At the r2SCAN meta-GGA level, ordered Hf0.5Zr0.5GeO4 (space group I-4m2) shows a largest linear electro-optic coefficient of 0.24 pm/V, a maximum n³r of 2.02 pm/V and a largest n³r divided by the dielectric constant along the field of 0.14 pm/V. According to GGA-PBEsol, ordered Mg0.4Cd0.6Se0.4Te0.6 (space group Imm2) has a lowest zone-center optical phonon frequency (negative if imaginary) of 29.32 cm-1. According to r2SCAN+U, Bi2CuRuO6 (space group P2_1/c) has a ⟨V_Bader⟩(Bi) of 16.6 Å³, a ⟨V_Bader⟩(Cu) of 11.3 Å³, a ⟨V_Bader⟩(Ru) of 9.9 Å³ and a ⟨V_Bader⟩(O) of 11.9 Å³. According to r2SCAN meta-GGA, MgRhPt2 (space group P4/mmm) has a volume-normalised absorption cross-section of a small spherical particle in water over 400–700 nm of 15 μm²/μm³ and a volume-normalised absorption cross-section of a small spherical particle in water over 700–1350 nm of 2.6 μm²/μm³. According to r2SCAN meta-GGA, zinc-blende GaAs (space group F-43m) (remark: without LO-TO splitting) has a highest phonon wavenumber at q = 0 (without LO–TO splitting) of 265 cm-1. Experiment gives it a highest zone-centre phonon of 269.1 cm⁻¹ (polycrystal, 295 K, micro-Raman). At the AM05 level, antifluorite Li2Se (space group Fm-3m) shows a formation energy per atom of -1.23 eV atom⁻¹. As measured, it has a formation enthalpy of -442.3 kJ/mol (calorimetry). At the TASK level, AlBP2 (space group R3m) (sheared by +1.2% between the [1-100] and [0001] axes) shows a calculated energy gap of 1.15 eV. At the r2SCAN meta-GGA level, KErMo2O8 (space group Pbcn) (remark: 4f levels left out) shows a calculated energy gap of 3.91 eV. According to the RPA on the bulk modulus (on r2SCAN's orbitals), Ti4MoNi3 (space group P4/mmm) has a RPA bulk modulus of 159 GPa. According to HISS+SOC, the Cs2PbBr4 (1 0 0) surface (space group C2/m) (t_film = 18.7 Å) (remark: doubtful: it includes the strain energy of another functional's geometry) has a specific surface energy of 0.12 J/m^2. According to r2SCAN meta-GGA, the Cd3BeS4 (1 1 0) surface (space group I-42m) (top layer CdBeS2, then S, from the bulk band edges) has a surface ionization potential (IP) of 6.44 eV. At the r2SCAN meta-GGA level, hexagonal Ga2S3 (space group P6_1) shows a dω_max/dP of 3.3 cm-1/GPa, a Grüneisen constant of the highest-frequency vibration of 0.30, a γ_min for phonon modes with ω ≥ 50 cm-1 of -0.2 and a bulk modulus B of 36 GPa. Experiment gives Ga2S3 (Cc) a bulk modulus of 49 GPa (powder, high-pressure X-ray diffraction data of Lai et al.). At the EV93 level, CsCu2BiCl6 (space group R-3) (uniaxially strained by -3% along [0001]) shows a calculated Eg (direct) of 2.153 eV. At the HSE06 hybrid DFT level, Pr6Si4S17 (space group P-1) (remark: 4f levels left out) shows a calculated energy gap of 3.47 eV. At the r2SCAN meta-GGA level, HfAu4In (space group C2/m) shows an electric field gradient (EFG) Vzz at hafnium nuclei of 13.7 ×10²¹ V/m², an abs(CQ) for Hf of 1116 MHz, a highest NQR transition frequency for Hf of 239 MHz, an electric field gradient (EFG) Vzz at indium nuclei of -8.23 ×10²¹ V/m² and an In-site field-gradient asymmetry parameter of 0.98. According to AM05, BaNiF6 (space group R-3m) (biaxially strained by +1.5% in the (0001) plane) has a directionally averaged hole effective mass (harmonic mean) of 5.477 mₑ. At the r2SCAN meta-GGA level, Cu2Ga (space group P-62m) shows an average Cu Bader charge of -0.06 e and an average Ga Bader charge of 0.12 e. According to r2SCAN meta-GGA, CaAu3Ge (space group I4mm) has a reflectance at 450 nm of 60 %, a reflectance at 550 nm of 62 %, a reflectance at 633 nm of 60 % and a reflectance at 650 nm of 59 %. According to r2SCAN meta-GGA, Zn2GeSiN4 (space group I-42m) (at 300 K) has a κL ∥ a (within one 100 nm grain) of 20 W/mK, a grain-interior phonon thermal conductivity parallel to b at 100 nm grain size of 20 W/mK and a lattice thermal conductivity along the c axis within a single 100 nm grain of 14 W/mK. According to r2SCAN+rVV10, C12H8N2O6S (space group P21) has an electric field gradient (EFG) Vzz at sulfur nuclei of 2.30 ×10²¹ V/m², a S-site field-gradient asymmetry parameter of 0.56, an abs(CQ) for S of 3.86 MHz and a highest NQR transition frequency for S of 2.03 MHz. At the r2SCAN+rVV10 level, amorphous Te0.59Ge0.41 (remark: a learned potential made the glass) shows a dens. of 5.516 g/cm^3, a Young's modulus of elasticity of 26.979 GPa, an average coordination number Z of 2.840, an average nearest-neighbor bond length of 2.704 Å and a formation energy of 0.055 eV atom⁻¹. According to WC, rock-salt YSb (space group Fm-3m) has a volume per atom of 28.7 Å³ per atom. Experiment gives YSb (Fm-3m) a volume of 29.28 Å³/atom (diffraction). According to r2SCAN+rVV10, SbBrO2F6 (space group P2/c) has a number of electrons in occupied 5s states per Sb atom of 0.6, a mean energy of the filled antimony 5s states measured from the valence band edge of -7.12 eV, a number of electrons in occupied 5p states per Sb atom of 0.8, a mean energy of the filled antimony 5p states measured from the valence band edge of -3.75 eV, a number of electrons in occupied 4p states per Br atom of 2.7 and a mean energy of the filled bromine 4p states measured from the valence band edge of -4.91 eV. According to r2SCAN with HSE06 band edges, a P atom occupying a Si lattice site in Ag2SiO3 (space group P2_12_12_1) (in equilibrium with the host's decomposition products) has an E_f(q = +1, EF = E_VBM) of -0.13 eV and an E_f(q = 0, EF = E_VBM) of 1.80 eV.